Calculated properties

* CsTlTeSe2 in C2/m, (010) surface, 8.1 Å film: PBEsol+D3(BJ) (remark: doubtful: it includes the strain energy of another functional's geometry) surface energy σ 0.44 J/m2
* orthorhombic perovskite lanthanum titanium oxynitride in Imma, orthorhombic: r2SCAN shifted to the HSE06 gap computed E_onset − Eg 0.11 eV, energy at which direct absorption first reaches 10 per micrometre 2.35 eV, direct contribution to the absorption coefficient at 589 nm 0.13 per μm, ideal solar cell efficiency η (thickness L = 0.5 μm, direct absorption) 18.6 %
* MgAl2Te4 in I-42m, tetragonal: r2SCAN+rVV10 B/G ratio 2.02, compressional wave velocity 3.58 km/s, vt 1.96 km/s, average sound speed v_avg 2.18 km/s, characteristic Debye temperature Θ 205 K, amorphous limit of the lattice thermal conductivity 0.41 W m-1 K-1
* silicon disulfide in P21/c, monoclinic, electron carriers: r2SCAN + SOC maximum S²σ/τ at 300 K 13 ×10¹⁰ W/(m K² s), maximum S²σ/τ at 600 K 35 ×10¹⁰ W/(m K² s), maximum S²σ/τ at 900 K 58 ×10¹⁰ W/(m K² s)
* a-SiO2-Al2O3 (molar ratio 97.4:2.6): r2SCAN with HSE06's shift (remark: a learned potential made the glass) computed optical band gap (Tauc) 7.573 eV, n(633 nm) 1.469
* NaSb in P21/c, monoclinic: r2SCAN+rVV10 E above hull 0.0 meV per atom, cohesive energy Ec 2.40 eV atom⁻¹, density 4.12 g/cc, heat of formation with spin-orbit effects included -0.439 eV atom⁻¹ [expt.: density 4.03 g/cm³ (monoclinic, calculated density), formation enthalpy -66.2 kJ/mol]
* Gd(SH)2Br in P21/m, monoclinic: r2SCAN+rVV10 shifted to the HSE06 gap long-wavelength refractive index 2.11, electronic dielectric constant 4.46, refractive index n (λ = 589 nm) 2.19, double refraction at long wavelengths 0.060, Δn(589 nm) 0.074, constringence 20
* orthorhombic antimony(III) selenide in Pnma, orthorhombic: LDA frequency of the lowest Γ-point optical mode (negative values denote imaginary frequencies) 15.37 1/cm
* Cs4Zn3F10 (111) in Cmce, orthorhombic, CsF2 termination above CsF: r2SCAN height of occupied surface states above the valence-band maximum (VBM) 0.12 eV, bulk CBM minus lowest unoccupied surface-state energy 0.19 eV, average surface stress (fxx + fyy)/2 (positive in tension) 0.3 N/m
* Ba2SiP2 in P21/c, monoclinic: r2SCAN and r2SCAN+rVV10 electronic dielectric constant 8.91, ionic permittivity 7.17, index of refraction (n) 2.98, birefringence 0.310, below-gap reflectance 0.248, electronic dipole polarizability 25.0 Å³ per formula unit
* CdZn3Se4 in P-4m2, electrons: r2SCAN + SOC S (300 K, doping 1e+18 cm⁻³) -227 uV/K, S (300 K, doping 1e+19 cm⁻³) -78 uV/K, S (300 K, doping 1e+20 cm⁻³) -22 uV/K
* Y2Au6Al in P-3m1: r2SCAN unscreened plasma energy of the conduction electrons 5.01 eV, lowest principal unscreened plasma frequency 4.88 eV, lowest plasmon energy 11.34 eV, quasi-static Q_LSPR (−ε1/ε2) at 633 nm 1.3, solar absorptance αs (opaque) 27 %, daylight transmittance of a 10 nm film 34 %
* BiInSn2Te4 in I-4m2, tetragonal: r2SCAN+rVV10 incompressibility 46 GPa
* Co8Li3ZnGe4 in I4/mmm, tetragonal: MACE-MPA-0 (machine-learned potential) mean atomic volume 11.6 Å^3/atom
* Ni3Pt4Al in I4/mmm: r2SCAN ⟨ε2^inter⟩ (800–2500 nm) 51
* ZrIrSb in F-43m, at 300 K: r2SCAN lattice contribution to the thermal conductivity 20 W m-1 K-1, lattice thermal conductivity without isotope scattering 20 W m-1 K-1, phonon thermal conductivity κph in grains of size 100 nm 11 W m-1 K-1, thermal diffusivity α (lattice only) 10 mm²/s, constant-volume volumetric heat capacity ρc_v 1.86 MJ/(m³ K), Cv-weighted anharmonic phonon linewidth as % of frequency 0.31 [expt.: thermal conductivity 9.5 W/(m K) (polycrystal, 97% dense, 300 K, laser flash)]
* Ni2CuAgN in P4/mmm, tetragonal: r2SCAN mean Bader atomic volume of nickel 10.5 Å^3, mean Bader atomic volume of copper 10.2 Å^3, mean Bader atomic volume of silver 16.3 Å^3, mean Bader atomic volume of nitrogen 8.2 Å^3
* Ca3Zn3Ga2 in Cmcm, orthorhombic: r2SCAN interband contribution to ε2 at 0.5 eV 62, interband contribution to ε2 at 0.75 eV 42, interband contribution to ε2 at 1 eV 31, interband contribution to ε2 at 1.25 eV 26, interband contribution to ε2 at 1.5 eV 24, interband contribution to ε2 at 2 eV 17
* Ag2PdPtS4 in Cmmm: r2SCAN magnetic moment per atom 0.00 Bohr magnetons per atom
* Ni3Rh2 in Immm, orthorhombic: r2SCAN reflectivity at 450 nm 70 %, reflectivity at 550 nm 70 %, reflectivity at 633 nm 72 %, reflectivity at 650 nm 72 %
* Bi4In9Ga3S24 in Pm, monoclinic: r2SCAN+rVV10 electron effective mass along the b axis 0.28 m_e, electron effective mass perpendicular to the bc plane 0.67 m_e, electron effective mass along c 0.82 m_e
* Gd2W2O9 in P-1: r2SCAN effective electron mass at 24° to the [1−10] direction 2.7 m_e, electron mass 16° off the c-axis 5.5 m_e, effective electron mass at 15° to the [110] direction 21 m_e
* Sr3Ga2As4 in C2/c, monoclinic: a photodiode's simulation (drift-diffusion, with HSE06's gap and AMSET on r2SCAN's bands) bandwidth (BW) as a photodiode 2.96 GHz, bandwidth-efficiency product (BEP) 2.96 GHz, photocurrent density at saturation 193.4 A/cm², photodiode quantum efficiency (QE) at 355 nm 100 %
* UI2F in R3m, rhombohedral: HSE06 computed band gap of the monolayer 1.93 eV
* RuAsP in Pmn21, orthorhombic, H interstitial, under the most favorable growth conditions for the defect: r2SCAN with HSE06 band edges (remark: further charges may be stable) formation energy at the VBM for charge state +1 0.82 eV
* CaCo2O4 in Pnma, orthorhombic, antisite Ca on the Co sublattice, Wyckoff site 4c, atomic coordinates 0.06, 0.25, 0.39: r2SCAN with HSE06 band edges (remark: further charges may be stable) acceptor level (0/-1) above Ev 0.41 eV, acceptor level (0/-1) below Ec 3.15 eV
* Ti4In3Ga in P4/mmm: r2SCAN (remark: metallic, and in good metals electrons carry most of the heat) B/G ratio 1.63, compressional wave velocity 5.20 km/s, vt 3.02 km/s, average sound speed v_avg 3.35 km/s, characteristic Debye temperature Θ 379 K, amorphous limit of the lattice thermal conductivity 0.90 W m-1 K-1
* Ag (111) [Fm-3m] grown on B6P (0001) [R-3m]: r2SCAN+rVV10 shortest interatomic distance across the interface 2.19 Å, interfacial dipole -0.726 eV
* Zr3Pd2In3 in P-62m: r2SCAN interband contribution to ε2 at 3 eV 15, interband contribution to ε2 at 5 eV 11
* Sc2GaTe in Cmcm: r2SCAN ⟨ε2^inter⟩ (800–2500 nm) 21
* MgNiO3 in R-3, rhombohedral: r2SCAN+U shifted to the HSE06 gap n(E ⊥ c) at 589 nm 2.93, index of refraction along c at a wavelength of 589 nm 2.71
* GaHf3N2 in P63/mmc, hexagonal: r2SCAN electric field gradient Vzz at Ga -14.3 ×10²¹ V/m², Ga quadrupolar asymmetry parameter ηQ 0.00, magnitude of e²qQ/h at the Ga site 59.2 MHz, highest pure quadrupole resonance frequency of gallium 29.6 MHz, electric field gradient Vzz at N -0.26 ×10²¹ V/m², N quadrupolar asymmetry parameter ηQ 0.00